Calculated properties

* Al2VO4 (Pmma, no. 51): r²SCAN+U formation energy -3.04 eV/atom
* Ca3Ag3Zn2 (Cmcm, no. 63): r2SCAN formation energy -0.30 eV/atom
* PuBrCl3 (Cmcm, no. 63): r²SCAN+rVV10 formation energy -1.95 eV/atom
* KAc2(IO6)(O2) (P2/m, no. 10): r2SCAN formation energy -2.00 eV/atom
* YSc2InN4 (C2/m, no. 12): PBEsol formation energy -1.43 eV/atom
* Sr5O4 (I4/m, no. 87): r2SCAN formation energy -2.55 eV/atom
* La3InO (P4/mmm, no. 123): SCAN+rVV10 formation energy -1.52 eV/atom
* ZrVSn (I4/mmm, no. 139): r2SCAN formation energy -0.40 eV/atom
* BaAu2InSn (I-4m2): r2SCAN formation energy -0.63 eV/atom
* KPbIrH6 (F-43m): PBEsol formation energy -0.19 eV/atom
* LiMgPdSn (F-43m, no. 216): revTPSS formation energy -0.61 eV/atom
* Co2FeSi (Fm-3m, no. 225): r²SCANh formation energy -0.46 eV/atom [experiment: formation enthalpy = -154 kJ/mol, or -0.398 eV/atom (powder, 298 K, high-temperature direct synthesis calorimetry)]
* Ga2Al2BSb5 (R3m, no. 160): LDA (remark: doubtful: it includes the strain energy of another functional's geometry) formation energy 0.09 eV/atom
* Li2GaBSe4 (I-4, no. 82): r2SCAN formation energy -0.85 eV/atom
* RuIrSb6 (C2/m, no. 12): r²SCAN+rVV10 formation energy -0.26 eV/atom
* AgGa4Bi (C2/m, no. 12): r2SCAN formation energy 0.10 eV/atom
* Mg3BeN2O (P4/mmm, no. 123): TM formation energy -1.38 eV/atom
* Cu4(SO4)Te (P4/n, no. 85): r²SCAN+rVV10 formation energy -0.72 eV/atom
* Ba2SmSbO6 (Fm-3m, no. 225): r2SCAN formation energy -2.90 eV/atom
* ordered Cd0.2Hg0.8S0.6Te0.4 (Cm, no. 8): SevenNet-l3i5 (machine-learned potential) formation energy -0.19 eV/atom
* Rb2AsO3F (Pnma, no. 62): r2SCAN formation energy -2.02 eV/atom
* Y3Ru2Au (P4/mmm, no. 123): r2SCAN formation energy -0.56 eV/atom
* LaTlS2 (R-3m, no. 166): r2SCAN formation energy -1.76 eV/atom
* BaCaBiTaO6 (Cm, no. 8): r2SCAN formation energy -2.74 eV/atom
* Ca2ZnSb2 (C2/m): rVV10 (remark: doubtful: it includes the strain energy of another functional's geometry) formation energy -0.68 eV/atom
* NdMg2Cu9 (P6_3/mmc, no. 194): r2SCAN formation energy -0.16 eV/atom
* TlPbI3 (Cmcm): r²SCAN+D4 formation energy -0.76 eV/atom
* Zr3MnPd4 (P4/mmm, no. 123): r2SCAN formation energy -0.55 eV/atom
* KBa16Cu15O24 (Cm): r²SCANh formation energy -1.86 eV/atom
* BaSr2CaPt (P4/mmm): r2SCAN formation energy -0.43 eV/atom
* LiMgZn2AlSe5 (P3m1, no. 156): r2SCAN formation energy -1.03 eV/atom
* MoSeS (P-3m1): r²SCAN+rVV10 formation energy -0.86 eV/atom